Simulation summary

When TaSrO2 in C2/m is calculated with rMGGAC, the calculated Eg is 0.00 eV. We ran HSE06+D3(BJ) on NbWS3Te in P3m1 and found that its calculated Eg is 0.00 eV. When C12H18N4O6 in P21/c is calculated with DFT-HSE06, the calculated Eg is 3.38 eV. We ran DFT-HSE06 on ordered PbSe0.5Te0.5 in Pmn21 and found that its calculated Eg is 0.88 eV. As measured, PbSe0.5Te0.5 (alloy, Fm-3m) has a band gap of 0.3 eV (300 K, optical gap). We ran DFT-HSE06 on BiLa4Cl5 in C2/m and found that its calculated Eg is 0.00 eV. We ran DFT-r2SCAN on PdRu2Fe in P-6m2 and found that its calculated Eg is 0.00 eV. We ran r2SCAN+SOC on PbTe3 in P4/mmm (cell parameters taken from SnTe3) and found that its calculated Eg is 0.00 eV. We ran HISS on Pb3ZnSe4 in I-42m and found that its calculated Eg is 1.22 eV. When Ag10Si4O13 in P-1 is calculated with DFT-r2SCAN, the calculated Eg is 0.67 eV. We ran r2SCAN+rVV10 on V3UCsO11 in P21/c and found that its calculated Eg is 2.23 eV. When KMn4(PO4)3 in Pnma is calculated with DFT-HSE06, the calculated Eg is 4.42 eV. We ran r2SCAN50 on CrAuS2 in R-3m (+2% (10-10) biaxial strain, out-of-plane dimension fixed) and found that its calculated Eg is 4.52 eV. When CuBSeS in Cc is calculated with DD-RSH-CAM with spin-orbit coupling, the calculated Eg is 2.66 eV. We ran DFT-r2SCAN on KNaN2Cl in C2/m and found that its calculated Eg is 0.00 eV. When Mn4NbTi5 in P4/mmm is calculated with DFT-r2SCAN, the calculated Eg is 0.00 eV. When LaY(AsO4)2 in I-4 is calculated with DFT-HSE06, the calculated Eg is 6.12 eV. When Cr4Ba2GeSe10 in P-1 is calculated with r2SCAN+rVV10, the calculated Eg is 0.85 eV. Experiment gives it a band gap of 0.64 eV (triclinic). When TiTlCsCl6 in P312 is calculated with DFT-HSE06, the calculated Eg is 2.94 eV. When CsAcSe2 in P63/mmc (-0.8% biaxial strain in the (11-20) plane) is calculated with DFT-HSE06, the calculated Eg is 3.30 eV. When KSbP2S6 in P21 is calculated with DFT-r2SCAN, the calculated Eg is 2.56 eV. In experiments on it, the optical gap is 2.9 eV (give or take 0.1, at room temperature, by diffuse reflectance, on a powder). We ran DFT-HSE06 on NpCe3Ca4N8 in R-3m and found that its calculated Eg is 1.76 eV. When Tl3Ca3SeS2Cl3 in Cm (-2% strain applied along the [100] axis) is calculated with DFT-HSE06, the calculated Eg is 3.20 eV. When CdMnIn2F6 in Fm-3m is calculated with DFT-HSE06 (remark: not the ground state), the calculated Eg is 3.31 eV. We ran WC on NiCs2BrCl5 in I4mm ((001)-plane biaxial strain: +2.4%) and found that its calculated Eg is 0.66 eV. When YLa7O12 in Pm is calculated with WC, the calculated Eg is 2.28 eV. We ran DFT-HSE06 on 8H-SiC in P63mc and found that its calculated Eg is 2.65 eV. In the lab, it shows a band gap of 2.86 eV (8H, indirect, exciton gap). We ran r2SCAN+rVV10 on C32H22CuN8O4S4 in P1 and found that its calculated Eg is 0.67 eV. When CrCs10As14O4I2 in P1 is calculated with DD-r2SCANH with spin-orbit coupling, the calculated Eg is 2.02 eV. We ran vdW-DF2 on δ-AuSn in P63/mmc and found that its calculated Eg is 0.00 eV. As measured, it has a band gap of 0 eV (B8_1, a metal, no gap). We ran DFT-HSE06 on Cu5BiS4 in Pmmn and found that its calculated Eg is 0.55 eV. We ran DFT-r2SCAN on InNpO6H2 in P-1 and found that its calculated Eg is 1.33 eV. When ordered PbCd0.5Zn0.5Se2 in P3m1 is calculated with DFT-PBEsol, the calculated Eg is 0.91 eV.